thallium indium selenide in R-3m, #166 was studied in HSE06+D3, where its computed band gap equals 0.31 eV. Experimentally, TlInSe2 (I4/mcm) has a band gap of 1.18 eV (300 K, optical absorption edge).